DFT results

## 1T-rhodium ditelluride (P-3m1)
PBEsol + spin-orbit coupling results
λe-ph: 0.61
relative contribution of the three lowest phonon branches to λ: 63 %
Tc: 1.8 K
anisotropic superconducting transition temperature: 1.8 K
Tc^McMillan: 2.0 K
critical temperature Tc estimated with the Allen–Dynes equation: 2.1 K
measured: RhTe2 (phase not stated): superconducting temperature 1.5 K

## CeYPaO6 (Cmmm)
r²SCAN results
theoretical density: 7.87 g cm⁻³
signed distance to the hull of all other phases (positive above): 2 meV per atom
E_coh: 7.42 eV atom⁻¹

## La2TiO5 (Cmcm)
r²SCAN+rVV10 results
atomic volume: 16.3 Å^3/atom
measured: La2TiO5 (Pnma): volume 15.32 Å³/atom (diffraction)

## K3H2Cl (P-3m1)
PBEsol+D3(BJ)-ATM results
lowest q = 0 optical phonon frequency ν_opt (minus sign if imaginary): 73.34 cm-1
ε∞ (isotropic average): 2.705
zero-frequency electronic refractive index (directional average): 1.645
birefringence (ne − no): 0.001

## ScNbRh2 (P4/mmm)
r²SCAN results
interband contribution to ε2 at 3 eV: 13
interband contribution to ε2 at 5 eV: 14

## VMoN2 (P63/mmc)
r²SCAN results
remark: metallic, and in good metals electrons carry most of the heat
K/G: 1.38
longitudinal wave velocity: 8.75 km s⁻¹
transverse acoustic velocity: 5.32 km s⁻¹
average sound speed v_avg: 5.87 km s⁻¹
θD: 826 K
κph,min: 2.4 W/(m·K)

## FeV2O6 (C2/m)
r²SCAN+U results
ΔE_hull: 13 meV per atom
theoretical density: 4.13 g cm⁻³

## NaCaSiO3(OH) (P21), Ca vacancy
r²SCAN with HSE06 band edges results
full width at half maximum of the emission band at 300 K for electron capture at charge -1: 0.83 eV

## Ti2O(PO4)2 (P-1), Nd_Ti defect, 2i position, fractional coordinates 0.28, 0.77, 0.15
HSE06 results
remark: further charges may be stable; 4f levels left out
(0/+1) level relative to the valence band maximum: 0.61 eV
(0/+1) level's depth below the conduction band minimum: 4.18 eV
(-1/0) level relative to the valence band maximum: 0.81 eV
(-1/0) level's depth below the conduction band minimum: 3.99 eV

## RaIF (P4/nmm)
r²SCAN+rVV10 results
atomic volume: 30.5 Å^3/atom

## Sc2TeSe2 (Immm), holes
r²SCAN + spin-orbit coupling results
remark: The undoped crystal's own electrons and holes change the coefficient by 10 μV/K or more up to 10¹⁸ per cm³ at 900 K, and the second set's often at heavier doping and lower temperature too. Those values hang on the gap, and on giving electrons and holes the same relaxation time. r2SCAN usually makes a gap too narrow. HSE06 gives these bands a gap of 1.16 eV
maximum PF/τ at 300 K: 8.0 ×10¹⁰ W/(m K² s)
maximum PF/τ at 600 K: 22 ×10¹⁰ W/(m K² s)
maximum PF/τ at 900 K: 36 ×10¹⁰ W/(m K² s)

## TiRuAl2 (F-43m), under biaxial strain of +2.25% in the (111) plane
LDA results
calculated minimum direct band gap: 0.364 eV

## CaTa4O11 (P6322)
r²SCAN shifted to the HSE06 gap results
RI at 589 nm (polarization ⊥ c): 2.11
real part of the refractive index for E ∥ c at 589 nm: 2.18

## K2Pa2Te5 (Cmce)
r²SCAN+rVV10 results
shortest Pa–Te distance: 3.13 Å
shortest K–Te distance: 3.46 Å

## Rb3PbNi2F9 (P-3m1)
HSE06 results
calculated band gap: 5.61 eV

## Y2Fe3Ir (P63/mmc)
r²SCAN results
site-projected magnetic moment of Y: -0.39 μ_B
site-projected magnetic moment of Fe: 2.83 μ_B
site-projected magnetic moment of Ir: 0.47 μ_B

## bismuth scandium oxide (C2/m), (001) slab, O termination above Bi, from the bulk band edges
HSE06 results
surface ionization energy: 5.80 eV

## Ti2WC3 (P-3m1)
r²SCAN results
bulk modulus B: 303 GPa

## Na3As (P63/mmc)
r²SCAN results
ion-clamped dielectric constant: 7.25
ionic permittivity: 5.74
RI: 2.69
birefringence Δn: 0.014
sub-gap reflectivity R: 0.210
electronic polarisability: 15.9 Å³ per formula unit

## Sr3Ta2O8 (C2/c), holes
HSE06 + spin-orbit coupling results
remark: The holes are so heavy that they may hop rather than move in bands, which the calculation assumes
Seebeck coefficient at 600 K and a carrier concentration of 1e+18 cm⁻³: 792 μV K⁻¹
Seebeck coefficient at 600 K and a carrier concentration of 1e+19 cm⁻³: 594 μV K⁻¹
Seebeck coefficient at 600 K and a carrier concentration of 1e+20 cm⁻³: 395 μV K⁻¹
Seebeck coefficient at 600 K and a carrier concentration of 1e+21 cm⁻³: 194 μV K⁻¹

## amorphous Zr63Al37 oxide
r²SCAN+rVV10 results
remark: a learned potential made the glass
amorphous limit of thermal conductivity (Cahill–Pohl) at 300 K: 1.1 W/(m·K)
high-temperature minimum thermal conductivity (Cahill model): 1.3 W/(m·K)
longitudinal wave velocity: 6.24 km s⁻¹
shear sound velocity: 3.20 km s⁻¹

## CaCd3Ti2Sn2O12 (P1)
HSEsol results
calculated band gap: 4.41 eV

## MoSiC2 (P63mc)
PBEsol results
atomic volume: 11.5 Å^3/atom

## rubidium dihydrogen orthophosphate (I-42d)
vdW-DF2 results
enthalpy of formation: -1.82 eV atom⁻¹
measured: formation enthalpy -1569.7 kJ/mol, or -2.0336 eV/atom (298 K)

## CeSc3Ru3 (R3m)
r²SCAN results
EFG Vzz (Sc): 4.83 ×10²¹ V/m²
EFG asymmetry parameter η at the Sc site: 0.38
abs(CQ) for Sc: 25.7 MHz
highest Sc NQR frequency: 5.42 MHz
EFG Vzz (Ru): 15.0 ×10²¹ V/m²
EFG asymmetry parameter η at the Ru site: 0.17

## Mg6Zr2Zn (I4/mmm), spin-orbit: if heavy
r²SCAN with the coupling to phonons results
Sommerfeld coefficient γ (r2SCAN, SOC-corrected where applicable): 19.62 mJ/(mol K²)

## Hf3FeCo8 (R3m), Va_Hf[0] defect (next to 12 Co, 1 Fe and 3 Hf), calculated in a cell of 36 atoms
TM results
density of electronic states g(E) within roughly 0.4 eV on either side of the Fermi level: 1.057 states/eV per atom
spin polarization near the Fermi level: -47.72 %
total spin moment ms of the cell: 35.09 μ_B
largest atomic spin magnetic moment: 2.925 μ_B

## Tl2PuSnS4 (P2/m)
r²SCAN+rVV10 results
atomic volume: 26.3 Å^3/atom

## Li7OsO6 (P1)
r²SCAN results
average electron effective mass: 5.90 m_e

## TlCuThSe3 (Cmcm), Th on Cu's site
r²SCAN+rVV10 with HSE06 band edges results
number of unpaired spins in charge state +3: 0.00
number of unpaired spins in charge state +2: 1
number of unpaired spins in charge state -3: 2

## La2TaIr4Si3 (P-4m2)
r²SCAN results
partial DOS of La 5d states at EF per eV and La atom: 0.93
partial DOS of La 4f states at EF per eV and La atom: 0.12
partial DOS of Ta 5d states at EF per eV and Ta atom: 1.80
partial DOS of Ir 5d states at EF per eV and Ir atom: 0.37
partial DOS of Si 3p states at EF per eV and Si atom: 0.30

## Sr2Bi2O2S3 (C2/m)
r²SCAN results
Sr a-axis RMS displacement at 298 K: 0.097 Å
root-mean-square displacement of strontium atoms along b at 298 K: 0.097 Å
root mean square atomic displacement (Sr, ∥ c, 298 K): 0.113 Å
Bi a-axis RMS displacement at 298 K: 0.105 Å
root-mean-square displacement of bismuth atoms along b at 298 K: 0.097 Å
root mean square atomic displacement (Bi, ∥ c, 298 K): 0.095 Å